Simulation summary

When Ba1 O6 Pb1 Sn1 Ti1 (F-43m) is calculated with PBE+U, the mean electron effective mass is 0.44 electron masses. When wurtzite ZnTe (P63mc) (at 4.5 GPa) is calculated with GGA-PBEsol, the change in volume is -7.267 %. When GdFeIr (Imma) is calculated with GGA-PBE, the density is 12.89 g/cm³, the energy above competing phases is -18 meV/atom, the cohesive energy is 5.83 eV/atom and the states at Fermi level is 0.99 per eV per atom. We ran r²SCAN on indium oxyhydroxide (InO(OH)) (Pmn2_1) and found that its electronic permittivity by r2SCAN is 3.84. We ran r²SCAN on Al3 Ca2 Si1 (R-3m) and found that its volume is 20 Å³ per atom. When Al3 Fe1 O6 (Cm) is calculated with r2SCAN+U, the density is 3.91 g/cm³ and the energy above competing phases is 44 meV/atom. When bcc strontium is calculated with r²SCAN, the volume is 55 Å³ per atom. Measurements on Sr (Fm-3m) find a volume of 56.32 Å³/atom (diffraction). We ran r2SCAN+rVV10 on Bi1 Br2 F1 (Cmcm) (remark: without LO-TO splitting) and found that its highest zone-center phonon frequency is 382 cm⁻¹. When Ga2Te5 (I4/m) is calculated with HSE, the theoretical band gap is 1.6 eV. In the lab, Ga2Te5 (I4/m) shows a smallest direct gap of 1.36 eV (film, optical absorption corrected for scattering). We ran r²SCAN on Co3 Fe3 Li1 P4 (P-6m2) and found that its net magnetic moment is 0.0 μB per atom. We ran PET-OMAD-S+D3(BJ) (machine-learned potential) on a two-dimensional crystal of Bi1 Sb1 Se1 Te2 (Pm) (1L) and found that its cleavage energy is 0.8 J/m². When monoclinic sodium nickelate is calculated with HSE06+D3, the theoretical band gap is 2.1 eV. We ran r²SCAN on A15 Ti3Sb and found that its density of states within about 0.2 eV of the Fermi level is 1.525 states/eV per atom. We ran r²SCAN on cubic Laves phase ScCo2 and found that its density is 6.60 g/cm³, its energy above competing phases is -49 meV/atom, its cohesive energy is 4.77 eV/atom and its states at Fermi level is 0.98 per eV per atom. We ran r2SCAN, of the electrons alone, at long wavelengths on LiYF4 (I41/a) and found that its birefringence is 0.030 and its refractive index is 1.501. Measurements on it find a refractive index of 1.46 (tetragonal, single crystal, average index). We ran r²SCAN on Eu2PH2 (P-3m1) and found that its volume is 19 Å³ per atom. We ran GGA-PBE on A15 Ta3Sb and found that its formation energy is -0.1 eV per atom. We ran PBEsol+DMFT at 600 K, paramagnetic on Ca2 Cr1 O6 Sb1 (P-31c) (double counting: following, kelvin: 600) and found that its gap of the paramagnet by DMFT is 2.9 eV, its paramagnet's largest lasting local moment along one axis by DMFT is 2.9 μB and its largest instantaneous local moment along one axis by DMFT is 3.06 μB. We ran GGA-PBEsol on a neutral Ga-on-Ta antisite in GaTaC2 (R3m) (28-atom cell) and found that its largest spin moment on one atom is 0.001 μB. When VReO6 (P1) is calculated with r2SCAN, of the electrons alone, the refractive index is 2.407 and the birefringence is 0.669. When LaNi4Al (Cmmm) is calculated with r²SCAN, the volume is 15 Å³ per atom. We ran GGA-PBEsol on C3 N4 Nb5 V2 (Imm2) (biaxial ε∥ = -1.2%, (001) plane) and found that its theoretical band gap is 0.0 eV. We ran r2SCANh on Cs2LiInH6 (P-3m1) and found that its volume is 18 Å³ per atom. When BaLaSi4 (I-4m2) is calculated with PBEsol with the coupling to phonons, the Sommerfeld coefficient γ is 10.19 mJ/(mol K²).